When C5H4O2N4 (P-1) is calculated with r²SCAN+rVV10, the linear pressure coefficient of Eg is -96.1 meV/GPa, the calculated volume deformation potential of the band gap aV is 1.57 eV, the calculated derivative of the smallest direct gap with respect to ln V is 1.30 eV and the B is 16.4 GPa.
We ran r2SCAN meta-GGA on Ce2N2Te (I4/mmm) and found that its linear pressure coefficient of Eg is 22.2 meV/GPa, its calculated volume deformation potential of the band gap aV is -1.71 eV, its calculated derivative of the smallest direct gap with respect to ln V is -1.71 eV and its B is 76.7 GPa.
We ran r2SCAN meta-GGA on lanthanum manganese aluminum sulfide (La₂MnAlS₆) (P2₁/c, #14) and found that its linear pressure coefficient of Eg is 10.7 meV/GPa, its calculated volume deformation potential of the band gap aV is -0.74 eV, its calculated derivative of the smallest direct gap with respect to ln V is -0.65 eV, its logarithmic volume derivative of the magnetic moment is 0.31 and its B is 68.8 GPa.
When Te4O9 (R-3) is calculated with r²SCAN+rVV10, the linear pressure coefficient of Eg is -17.8 meV/GPa, the calculated volume deformation potential of the band gap aV is 0.79 eV, the calculated derivative of the smallest direct gap with respect to ln V is 0.71 eV and the B is 44.2 GPa.
When Nb₃ICl₇ (P3m1, #156) is calculated with r²SCAN+rVV10, the linear pressure coefficient of Eg is 14.4 meV/GPa, the calculated volume deformation potential of the band gap aV is -0.24 eV, the calculated derivative of the smallest direct gap with respect to ln V is 0.33 eV, the logarithmic volume derivative of the magnetic moment is 0.26 and the B is 16.9 GPa.
We ran r²SCAN+rVV10 on Nb₃TeI₇ (P3m1, #156) and found that its linear pressure coefficient of Eg is -11.4 meV/GPa, its calculated volume deformation potential of the band gap aV is 0.28 eV, its calculated derivative of the smallest direct gap with respect to ln V is 0.28 eV and its B is 24.3 GPa.
When Y₃Sc₂Al₃O₁₂ garnet is calculated with r2SCAN meta-GGA, the linear pressure coefficient of Eg is 22.0 meV/GPa, the calculated volume deformation potential of the band gap aV is -3.77 eV, the calculated derivative of the smallest direct gap with respect to ln V is -3.77 eV and the B is 171 GPa.
We ran r²SCAN+U on YCrO3 (Pnma) and found that its linear pressure coefficient of Eg is 3.4 meV/GPa, its calculated volume deformation potential of the band gap aV is -0.71 eV, its logarithmic volume derivative of the magnetic moment is 0.25 and its B is 206 GPa. Experiment gives it a bulk modulus of 208.4 GPa.
When T-La₂CuO₄ (I4/mmm, #139) is calculated with r2SCAN meta-GGA, the linear pressure coefficient of Eg is 1.2 meV/GPa, the calculated volume deformation potential of the band gap aV is -0.19 eV, the calculated derivative of the smallest direct gap with respect to ln V is -0.30 eV, the logarithmic volume derivative of the magnetic moment is 0.42 and the B is 162 GPa. When La2CuO4 (Cmce) is measured, the bulk modulus is 113 GPa (single crystal, 297 K, from the measured stiffnesses, resonant ultrasound).
We ran r²SCAN+rVV10 on C₁₃H₁₆N₂S (P-1, #2) and found that its linear pressure coefficient of Eg is -118 meV/GPa, its calculated volume deformation potential of the band gap aV is 1.24 eV, its calculated derivative of the smallest direct gap with respect to ln V is 0.97 eV and its B is 10.5 GPa.
We ran r²SCAN+U on cesium thallium molybdenum fluoride (Cs₂TlMoF₆) (Fm-3m, #225) and found that its linear pressure coefficient of Eg is 72.9 meV/GPa, its calculated volume deformation potential of the band gap aV is -2.82 eV, its calculated derivative of the smallest direct gap with respect to ln V is -2.92 eV, its logarithmic volume derivative of the magnetic moment is 0.01 and its B is 38.7 GPa.
We ran r²SCAN+rVV10 on Sc(OH)Br₂·5H₂O (P-1, #2) and found that its linear pressure coefficient of Eg is 13.6 meV/GPa, its calculated volume deformation potential of the band gap aV is -0.25 eV, its calculated derivative of the smallest direct gap with respect to ln V is -0.17 eV and its B is 18.7 GPa.
When AlAsSe₃ (C2/m, #12) is calculated with r²SCAN+rVV10, the linear pressure coefficient of Eg is 60.3 meV/GPa, the calculated volume deformation potential of the band gap aV is -1.05 eV, the calculated derivative of the smallest direct gap with respect to ln V is -1.05 eV and the B is 17.3 GPa.
We ran r²SCAN+rVV10 on tetradymite-type Sb2Te2Se (R-3m) and found that its linear pressure coefficient of Eg is -144 meV/GPa, its calculated volume deformation potential of the band gap aV is 4.05 eV, its calculated derivative of the smallest direct gap with respect to ln V is 4.05 eV and its B is 28.1 GPa. In experiments on it, the bulk modulus is 44 GPa (powder, high-pressure X-ray diffraction).
When strontium lanthanum bismuth oxide (Sr₂LaBiO₆) (C2/m, #12) is calculated with r2SCAN meta-GGA, the linear pressure coefficient of Eg is 43.5 meV/GPa, the calculated volume deformation potential of the band gap aV is -5.06 eV, the calculated derivative of the smallest direct gap with respect to ln V is -6.42 eV and the B is 116 GPa.
We ran r2SCAN meta-GGA on intermetallic MgTiRhGa (F-43m, #216) and found that its linear pressure coefficient of Eg is 14.6 meV/GPa, its calculated volume deformation potential of the band gap aV is -2.08 eV, its calculated derivative of the smallest direct gap with respect to ln V is -2.15 eV and its B is 142 GPa.
We ran r2SCAN meta-GGA on Al(OH)3 (P212121) and found that its linear pressure coefficient of Eg is 75.6 meV/GPa, its calculated volume deformation potential of the band gap aV is -7.52 eV, its calculated derivative of the smallest direct gap with respect to ln V is -7.78 eV and its B is 99.5 GPa. As measured, Al(OH)3 (phase not stated) has a bulk modulus of 49 GPa.
We ran r2SCAN meta-GGA on yttrium scandium nitride (YSc₂N₃) (P-3m1, #164) and found that its linear pressure coefficient of Eg is -9.8 meV/GPa, its calculated volume deformation potential of the band gap aV is 1.90 eV, its calculated derivative of the smallest direct gap with respect to ln V is 2.19 eV and its B is 194 GPa.
When Cu₂HgSiTe₃S (Cm, #8) is calculated with r²SCAN+rVV10, the linear pressure coefficient of Eg is 5.7 meV/GPa, the calculated volume deformation potential of the band gap aV is -0.34 eV, the calculated derivative of the smallest direct gap with respect to ln V is -1.51 eV and the B is 59.4 GPa.
When sodalite-type Li₄Be₃(PO₄)₃Cl is calculated with r2SCAN meta-GGA, the linear pressure coefficient of Eg is 65.4 meV/GPa, the calculated volume deformation potential of the band gap aV is -4.79 eV, the calculated derivative of the smallest direct gap with respect to ln V is -4.79 eV and the B is 73.2 GPa.
When strontium tin oxide (Sr₆Sn₂O) (P2₁/c, #14) is calculated with r2SCAN meta-GGA, the linear pressure coefficient of Eg is -52.6 meV/GPa, the calculated volume deformation potential of the band gap aV is 1.53 eV and the B is 29.0 GPa.
We ran r2SCAN meta-GGA on MgSn(SO₄)₃ (R3c, #161) and found that its linear pressure coefficient of Eg is 126 meV/GPa, its calculated volume deformation potential of the band gap aV is -4.66 eV, its calculated derivative of the smallest direct gap with respect to ln V is -4.66 eV and its B is 37.0 GPa.
When hafnium zirconium selenide (HfZrSe₄) (C2/m, #12) is calculated with r²SCAN+rVV10, the linear pressure coefficient of Eg is -122 meV/GPa, the calculated volume deformation potential of the band gap aV is 3.27 eV, the calculated derivative of the smallest direct gap with respect to ln V is 1.88 eV and the B is 26.9 GPa.
When calcium zinc oxide (CaZnO₂) (P3₁21, #152) is calculated with r2SCAN meta-GGA, the linear pressure coefficient of Eg is 35.3 meV/GPa, the calculated volume deformation potential of the band gap aV is -3.96 eV, the calculated derivative of the smallest direct gap with respect to ln V is -3.95 eV and the B is 112 GPa.
When wurtzite GaAs (P6₃mc, #186) is calculated with r2SCAN meta-GGA, the linear pressure coefficient of Eg is 110 meV/GPa, the calculated volume deformation potential of the band gap aV is -7.90 eV, the calculated derivative of the smallest direct gap with respect to ln V is -7.90 eV and the B is 72.1 GPa. Experiment gives GaAs (F-43m) a pressure slope of the gap of 115 meV/GPa. Experiment gives GaAs (zincblende, F-43m) a bulk modulus of 74.8 GPa.
We ran r2SCAN meta-GGA on antifluorite Be₂C and found that its linear pressure coefficient of Eg is 2.5 meV/GPa, its calculated volume deformation potential of the band gap aV is -0.53 eV, its calculated derivative of the smallest direct gap with respect to ln V is -2.07 eV and its B is 207 GPa.
We ran r2SCAN meta-GGA on AgScSnS3 (Cmcm) and found that its linear pressure coefficient of Eg is -156 meV/GPa, its calculated volume deformation potential of the band gap aV is 5.94 eV, its calculated derivative of the smallest direct gap with respect to ln V is 2.66 eV and its B is 38.2 GPa.
When Cu₂HgSiS₄ (I-42m, #121) is calculated with r2SCAN meta-GGA, the linear pressure coefficient of Eg is 44.6 meV/GPa, the calculated volume deformation potential of the band gap aV is -3.60 eV, the calculated derivative of the smallest direct gap with respect to ln V is -3.60 eV and the B is 80.7 GPa.
When Ba₃NiON₂ (P4/mmm, #123) is calculated with r2SCAN meta-GGA, the linear pressure coefficient of Eg is -21.2 meV/GPa, the calculated volume deformation potential of the band gap aV is 1.42 eV, the calculated derivative of the smallest direct gap with respect to ln V is 1.34 eV, the logarithmic volume derivative of the magnetic moment is 0.27 and the B is 67.1 GPa.
When C₁₀H₁₁NO₄ (P-1, #2) is calculated with r²SCAN+rVV10, the linear pressure coefficient of Eg is -132 meV/GPa, the calculated volume deformation potential of the band gap aV is 1.71 eV, the calculated derivative of the smallest direct gap with respect to ln V is 1.31 eV and the B is 12.9 GPa.
We ran r2SCAN meta-GGA on Zr₂ON₂ (P1, #1) and found that its linear pressure coefficient of Eg is -3.2 meV/GPa, its calculated volume deformation potential of the band gap aV is 0.68 eV, its calculated derivative of the smallest direct gap with respect to ln V is 0.08 eV and its B is 212 GPa.
When Ge₃(PO₄)F₃ (P1, #1) is calculated with r2SCAN meta-GGA, the linear pressure coefficient of Eg is -127 meV/GPa, the calculated volume deformation potential of the band gap aV is 1.40 eV, the calculated derivative of the smallest direct gap with respect to ln V is 1.52 eV and the B is 11.0 GPa.